With r²SCAN+rVV10, we obtain for glassy Si₀.₅₇Ca₀.₄₃O₁.₅₇ (remark: a learned potential made the glass) an average Ca Born effective charge Z* of 2.35 e, an average O Born effective charge Z* of -1.76 e and an average Si Born effective charge Z* of 3.08 e.
With r²SCAN, we obtain for calcium hexafluoroarsenate (Ca(AsF₆)₂) in I4̄2d, no. 122 (remark: signs depend on the cell's orientation) an ionic Pockels coefficient r41 of 0.42 pm/V and an ionic Pockels coefficient r63 of -0.09 pm/V.
With r²SCAN shifted to the HSE06 gap, we obtain for HgGa₄P₄Se in R3m, no. 160 a theoretical absorption onset relative to the band gap of 0.13 eV, a direct optical absorption onset E_onset at 10 μm⁻¹ of 2.62 eV, a 589 nm absorption coefficient due to k-conserving transitions of 2.1 per μm and an ideal solar conversion efficiency of a 0.5 micron thick PV cell without phonon-assisted absorption of 24.7 %.
With r²SCAN+rVV10, we obtain for C₁₂H₂₁BrO₃ in P1̄, no. 2 a mean Bader effective charge Q_B of C of 0.22 e, a mean Bader effective charge Q_B of H of 0.06 e, a mean Bader effective charge Q_B of O of -1.19 e and a mean Bader effective charge Q_B of Br of -0.23 e.
Calculations on holes in the valence band of CaHgSn in P6₃mc, no. 186 with r²SCAN+SOC (remark: The undoped crystal's own electrons and holes change the coefficient by 10 μV/K or more up to 10²⁰ per cm³ at 300 K, up to 10²⁰ at 600 K and up to 10²⁰ at 900 K, and the second set's often at heavier doping and lower temperature too. Those values, of which some even have their sign reversed, hang on the overlap, and on giving electrons and holes the same relaxation time. r2SCAN can close a real gap. HSE06 gives these bands no gap) yield a Seebeck coefficient S at T = 900 K and doping concentration 1e+18 cm⁻³ of -63 μV/K, a Seebeck coefficient S at T = 900 K and doping concentration 1e+19 cm⁻³ of -62 μV/K, a Seebeck coefficient S at T = 900 K and doping concentration 1e+20 cm⁻³ of -49 μV/K and a Seebeck coefficient S at T = 900 K and doping concentration 1e+21 cm⁻³ of 40 μV/K.
With r²SCAN+rVV10, we obtain for Ba₂Rh₃Bi₄ in Fmmm, no. 69 a bulk resistivity times mean free path along the axis where the product is largest of 54.7 ×10⁻¹⁶ Ω m² and a transport spin polarization P_t of 47 %.
Calculations on GdZnAsO in P4/nmm, no. 129 with r²SCAN yield a mean-field ordering temperature of 11 K, a Weiss temperature of -27 K, a magnon bandwidth of 0.84 meV and a maximum spin wave speed c_max of 0.18 km s⁻¹.
With r²SCAN, we obtain for PbCd(CO₃)₂ in R3̄, no. 148 a principal component of the electric field gradient at the lead site of -6.54 ×10²¹ V/m², a η_Q(Pb) of 0.00, a principal component of the electric field gradient at the cadmium site of -0.94 ×10²¹ V/m², a η_Q(Cd) of 0.00, a principal component of the electric field gradient at the carbon site of 2.90 ×10²¹ V/m² and a η_Q(C) of 0.00.
With r²SCAN, we obtain for Ge in P43212 (remark: signs depend on the cell's orientation) a piezoelectric stress coefficient e14 of -0.20 C/m².
With HSE06, we obtain for GaSbO₃ in Pcca, no. 54 a theoretical band gap of 2.7 eV.
Calculations on V₃Rh₄Pt in Pmma, no. 51 with r²SCAN yield a theoretical band gap of 0.0 eV.
With PBEsol, we obtain for Co2CrGaO6 in R3 a theoretical band gap of 0.3 eV.
With OFR2, we obtain for KMg₄PAs₂ in P4/mmm, no. 123 a heat of formation of -0.7 eV/atom.
With rev-vdW-DF2, we obtain for Ta₂AuAl in Cmm2, no. 35 (remark: doubtful: it includes the strain energy of another functional's geometry) a heat of formation of -0.2 eV/atom.
With r²SCAN+rVV10, we obtain for plutonium monoantimonide (PuSb) in P4/mmm, no. 123 a heat of formation of -0.9 eV/atom. In experiments on PuSb (Fm-3m), the formation enthalpy is -150 kJ/mol (298 K).
Calculations on BaGeSe3 in C2/m with r²SCAN+rVV10 yield a B_0 of 31 GPa.
With r²SCAN, we obtain for MoPd₂Au in R3m, no. 160 an interband imaginary permittivity ε″ at 3 eV of 18 and an interband imaginary permittivity ε″ at 5 eV of 8.2.
Calculations on Co3NiN in Pm-3m with r²SCAN yield a lightness (L*) of 76, a redness (a*) of 0.00, a color parameter b* of 2 and a colour coordinate C* (CIELAB) of 2.
With r²SCAN+rVV10, we obtain for orthorhombic SrHfO₃(001) with a hexagonal Nb₂AlC(0001) overlayer a shortest distance across the interface of 2.06 Å and an interface dipole Δ of 1.81 eV.
With r²SCAN, we obtain for Y₃AsS₆ in Cmc2₁, no. 36 a principal component of the electric field gradient at the arsenic site of -12.1 ×10²¹ V/m², a η_Q(As) of 0.45, an absolute value of the nuclear quadrupole coupling constant of arsenic of 90.8 MHz and a max. NQR freq. (As) of 46.9 MHz.
With PBEsol, we obtain for Ga₃PAs₂ in I4̄m2, no. 119 (remark: without LO-TO splitting) a highest-frequency Γ mode without LO–TO splitting of 347 cm^-1.
Calculations on perovskite sodium antimonate (600 K) with r²SCAN yield a κ_L along a of 4.0 W/(m K), a phonon thermal conductivity along b of 4.1 W/(m K) and a LTC along the c-axis of 4.5 W/(m K).
With HSE06+D3, we obtain for fluorite cerium dioxide in Fm3̄m, no. 225 (spin polarization neglected) a theoretical smallest direct band-gap energy E_g,dir of 3.87 eV and a theoretical density of 7.44 g/cc. Measurements on CeO2 (Fm-3m) find a density of 7.3 g/cm³ (approximate). Measurements on CeO2 (cubic fluorite, Fm-3m) find a smallest direct gap of 3.27 eV (powder, UV-vis absorption).
Calculations on Mn₂ScO₄ in Imma, no. 74 with r²SCAN+U yield a net spin moment of 0.0 μ_B/atom.